1. Y<sub>5</sub>HfN<sub>6</sub> (#12): r2SCAN theoretical density 6.99 g cm⁻³, E<sub>compound</sub> − E<sub>competing</sub> phases -13 meV/atom, E<sub>coh</sub> per atom 6.63 eV per atom, DOS(E<sub>F</sub>) 0.12 per eV per atom
2. VS<sub>3</sub>O<sub>9</sub> (#9): r2SCAN+U heat capacity per unit mass at constant volume and 298 K 0.734 kJ/(kg K)
3. BiScO<sub>3</sub>(010) (Cc) on an InGaAs<sub>2</sub>(112) (P-4m2) [zincblende (110)] substrate: r2SCAN+rVV10 with HSE06 band edges band offset VBM(film) − VBM(substrate) -2.28 eV
4. Ca<sub>2</sub>La<sub>3</sub>Sb<sub>3</sub> (#193): r2SCAN+rVV10 density of states at the Fermi level with spin-orbit coupling 0.41 per eV per atom
5. CsSnSbBr6 (P312): LDA theoretical smallest direct gap 2.380 eV
6. KAlTe<sub>2</sub> (#140): r2SCAN+rVV10 K/G 1.48, P-wave velocity V<sub>P</sub> 3.27 km/s, v<sub>t</sub> 1.95 km/s, mean sound velocity v<sub>m</sub> 2.16 km/s, Debye temp. 203 K, lower limit of lattice thermal conductivity 0.40 W/mK
7. Ba<sub>15</sub>Sc<sub>16</sub>Ir<sub>4</sub>O<sub>45</sub> (#1): HSE06 theoretical bandgap energy 3.19 eV
8. AuCaBi (F-43m): rev-vdW-DF2 atomic volume 27.9 A^3/atom [measured: volume 26.80 Å³/atom (diffraction)]
9. Ho<sub>2</sub>PdGe<sub>6</sub> (#38): r2SCAN theoretical density 8.17 g cm⁻³
10. Ti<sub>2</sub>AlC (#160), (11-20) surface plane, 9.1 Å thick film: PBEsol theoretical bandgap energy 0.00 eV [measured: bulk Ti2AlC (MAX phase): band gap 0 eV (metallic, no gap)]
11. Ag<sub>3</sub>Au<sub>4</sub>Al<sub>2</sub> (#12): r2SCAN g(E<sub>F</sub>) 0.25 per eV per atom
12. zircon-type HfSiO<sub>4</sub>, substitutional Al on the Si site adjacent to substitutional Al on the Si site (AlSi–AlSi): HSE06 metastable ε(0/-) − E<sub>v</sub> 1.43 eV, metastable E<sub>c</sub> − ε(0/-) 5.81 eV, metastable ε(-/2-) − E<sub>v</sub> 0.96 eV, metastable E<sub>c</sub> − ε(-/2-) 6.28 eV